Crystal, Symmetry, System, Theory, Remark, Result, expt.
La2Zn7Ga, P-4m2, "neutral Zn vacancy (site 2 of 5), 30-atom cell, from the pure elements", PET-OMAD-S (machine-learned potential), -, ΔEf 1.10 eV, -
Bi6In2Sr5, Pbam, -, r2SCAN+rVV10, -, bulk modulus 33 GPa, -
LaNaO6SbSc, Pc, -, r2SCAN, -, number of electrons in occupied 5s states per Sb atom 0.7; VBM-referenced center of mass of the occupied Sb 5s partial DOS -7.29 eV; number of electrons in occupied 5p states per Sb atom 1.0; VBM-referenced center of mass of the occupied Sb 5p partial DOS -4.12 eV; number of electrons in occupied 2p states per O atom 5.0; VBM-referenced center of mass of the occupied O 2p partial DOS -1.68 eV, -
Li6Si2O7, P-421m, -, r2SCAN, signs depend on the cell's orientation, electronic contribution to the Pockels coefficient r41 0.06 pm/V; electronic contribution to the Pockels coefficient r63 0.06 pm/V, -
Ba2O3Zn, C2/c, free carriers (electrons), r2SCAN + spin-orbit coupling, -, peak relaxation-time-normalized power factor at 300 K 2.6 ×10¹⁰ W/(m K² s); peak relaxation-time-normalized power factor at 600 K 7.2 ×10¹⁰ W/(m K² s); peak relaxation-time-normalized power factor at 900 K 13 ×10¹⁰ W/(m K² s), -
Cl8CsH2Sb, P-1, "V_Cl, site multiplicity 2, Wyckoff letter i, coordinates 0.45, 0.22, 0.11", HSE06, -, E(0/+1) - E_VBM 2.24 eV; E_CBM - E(0/+1) 1.15 eV; E(−1/0) - E_VBM 2.54 eV; E_CBM - E(−1/0) 0.85 eV, -
(210) MgMnNi4 surface, F-43m, -, r2SCAN, -, surface formation energy 2.05 J m-2, -
"AlGaN (Al content 6.25%)/AlGaN (Al content 25%), strained to GaN (0001)", -, -, HSE06 + spin-orbit coupling, this method failed a lab check: barrier for holes, valence band offset (first layer relative to the second layer) 0.123 eV, -
(301) AlPd8 surface, I4/mmm, -, r2SCAN, -, surface formation energy 1.52 J m-2, -
CaCuNiSi, R3m, -, r2SCAN, -, dNN(Ni–Si) 2.32 Å; dNN(Cu–Si) 2.39 Å; dNN(Ca–Ni) 2.84 Å, -
Ga2Ge4O14Sr3, C2, -, HSE06, -, calculated smallest valence-to-conduction band separation at the same k-point 4.92 eV; calculated E_gap with SO coupling 4.87 eV; crystal density 5.04 g/cm³; formation energy ΔEcp relative to the most competing phases -3 meV/atom, -
film of Fm-3m MgS(100) on P-4m2 AlInP2(001) [zincblende (100)], -, -, r2SCAN+rVV10 with HSE06 band edges, -, valence band offset (film relative to the substrate) -1.29 eV; conduction band offset (film relative to the substrate) 0.362 eV, -
C10H15CaNO9P2, P-1, -, r2SCAN+rVV10, -, number of electrons in occupied 2p states per N atom 3.0; VBM-referenced center of mass of the occupied N 2p partial DOS -6.77 eV; number of electrons in occupied 1s states per H atom 0.6; VBM-referenced center of mass of the occupied H 1s partial DOS -5.46 eV, -
GeSi7, P-43m, -, Boltzmann equation in r2SCAN, -, "off-diagonal fraction κOD/κL at 300 K (BTE, r2SCAN) 0.37 %; anisotropy factor κ_lat(max)/κ_lat(min) at T = 300 K from the BTE with the r2SCAN meta-GGA 1.00; lattice contribution to the thermal conductivity along the least conducting axis at 300 K, calculated by solving the BTE with the r²SCAN functional 68.61 W/m·K; average phonon broadening relative to mode frequency at 300 K from the BTE with the r2SCAN functional 0.30 %; avg. lattice thermal conductivity (LTC) at 300 K with the r2SCAN meta-GGA 68.61 W/m·K", -
MnO5ScTi, P2_1/m, -, r2SCAN+U, the magnetic order is undecided, net magnetization 0.50 μB per atom, -
BeCdSe2, Pmc2_1, evaluated at temperature T = 300 K, r2SCAN, -, lattice thermal conductivity κL of an individual 100 nm crystallite along the a axis 5.6 W/m·K; lattice thermal conductivity along the b axis within a single 100 nm grain 3.0 W/m·K; intragranular κ_lat along the c axis (grain size 100 nm) 2.9 W/m·K, -
Ba2GeSe4, P2_1/m, -, PBEsol, doubtful, mean high-frequency relative permittivity 6.502; n∞ (orientational average) 2.550, -
RuZr3, Immm, -, r2SCAN, -, G 59.8 GPa; modulus of elasticity in tension 154 GPa; Poisson's ratio ν 0.28; crystal density 7.74 g/cm³; bulk modulus of elasticity 119 GPa; universal elastic anisotropy index 0.26, -
Sr2Mg3ZnSn4, P-4m2, -, r2SCAN, -, dNN(Mg–Sn) 2.75 Å; dNN(Zn–Sn) 2.86 Å; dNN(Sr–Sn) 3.60 Å, -
BeS, P-3m1, -, HSE06+BSE, -, binding energy of the first direct exciton 0.690 eV; E_opt (first bright exciton) 5.265 eV; refractive index n at 589 nm with electron-hole interaction 2.319, -
L10 AlMn, -, isolated Ru impurity, r2SCAN, it replaces Mn; with a chemical potential of -0.49 eV for the replaced atom, enthalpy of solution from the pure element -1.08 eV, -
grumiplucite (Bi2HgS4), -, evaluated at temperature T = 300 K, r2SCAN+rVV10, -, frequency ω at which the normalized cumulative κL of 100 nm grains reaches 50% 31 1/cm; frequency ω at which the normalized cumulative κL of 100 nm grains reaches 90% 122 1/cm, -
S5SeTi2Zr, P3m1, -, HISS, -, calculated electronic band gap 0.63 eV, -
In3Ti, I4/mmm, -, WC, -, volume 20.5 Å^3/atom, -
Cu9Ni3Y, C2/m, -, r2SCAN, -, unscreened free-carrier plasma energy ħω_p 4.30 eV; minimum Drude plasma frequency over polarization directions 4.16 eV; negative of the ratio of the real to the imaginary part of the permittivity at 633 nm 0.36; solar-weighted absorptance of an optically thick sample 33 %; T_vis of a 10 nm film 23 %; spectral extent of optical hyperbolicity 0.00 eV, -
C10H16F6N10O2Si, P-1, -, r2SCAN+rVV10, -, number of electrons in occupied 2p states per N atom 3.7; VBM-referenced center of mass of the occupied N 2p partial DOS -5.09 eV; number of electrons in occupied 1s states per H atom 0.5; VBM-referenced center of mass of the occupied H 1s partial DOS -7.24 eV; number of electrons in occupied 2p states per F atom 5.7; VBM-referenced center of mass of the occupied F 2p partial DOS -3.79 eV, -
1L-TiS3/Os(0001) interface, -, -, r2SCAN+rVV10, the sheet didn't stay whole, work of adhesion W_adh for rigid separation 3.17 J m-2; interfacial separation d_int 2.15 Å; WF of the contact 5.42 eV; change in vacuum level upon adsorption of the 2D material -0.521 eV, -
B2CPt2Y, I4/mmm, -2% [001] uniaxial strain, r2SCAN+SOC, -, density of states within about 0.2 eV of the Fermi energy 0.325 states/eV per atom; E_strained − E_unstrained 5.023 meV/atom; applied uniaxial stress (σ > 0 for tension) -6.203 GPa, -
Ba2Na3Se6U, C2/m, -, r2SCAN+rVV10, -, distance to the convex hull 24 meV/atom; cohesive energy of the solid 4.23 eV per atom; crystal density 4.97 g/cm³; formation energy E_f calculated with spin–orbit coupling (SOC) -1.733 eV per atom, -
CaAuSb, P63mc, +2.4% uniaxial strain along [1-100], PET-OMat-S (machine-learned potential), -, volume 25.4 Å^3/atom, unstrained CaAuSb (P63/mmc): volume 23.85 Å³/atom (diffraction)
C10H6F4I2N2S, P-1, -, r2SCAN+rVV10 shifted to the HSE06 gap, -, static refractive index n(0) 1.88; electronic part of the relative permittivity (εel) 3.55; optical constant n at 589 nm 1.96; long-wavelength birefringence 0.343; Δn at 589 nm 0.407; Abbe's number 15, -
Al3PtTa2, R-3m, fixed Ta2CoAl3 cell, PBEsol, -, room-temperature resistivity 15.5 μΩ·cm, -